Computed values

compound & space group & system & functional & calculated direct gap E$_{g}$,dir [eV] & lab value \\
\hline
MgZnO$_{2}$ & P-4m2, no. 115 & (001) in-plane biaxial strain of +2.4% & HSE06@PBE & 3.544 & MgZnO2 (alloy, P63mc): band gap 4.5 eV (film) \\
Mo$_{4}$SSe$_{6}$Te & Pm, no. 6 & ε = +4.5% along [010], all other strain components zero & LDA & 1.091 & - \\
K$_{4}$ZnAs$_{2}$(11-20) & R-3m, no. 166 & 11.4 Å slab & r²SCAN & 0.876 & - \\
Zn2HgSSe2 & I-4m2 & - & PW91 & 0.487 & - \\
hexagonal gallium mononitride & - & +0.5% strain applied along the [11-20] axis & vdW-DF-cx & 1.784 & unstrained GaN (P63mc): band gap 3.34 eV \\
w-boron nitride & - & (11-20) in-plane biaxial strain of -1.6% & PBEsol & 8.131 & BN (hexagonal (layered), P63/mmc): smallest direct gap 6.42 eV (film, 300 K, photocurrent excitation spectroscopy) \\
ScAlN$_{2}$ & P-4m2, no. 115 & - & GW (G₀W₀@PBE) & 4.183 & - \\
wurtzite beryllium monoxide & P6$_{3}$mc, no. 186 & at a pressure of 10 GPa & GW (G₀W₀@PBE) & 10.91 & BeO (P63mc) at ambient pressure: band gap 10.6 eV \\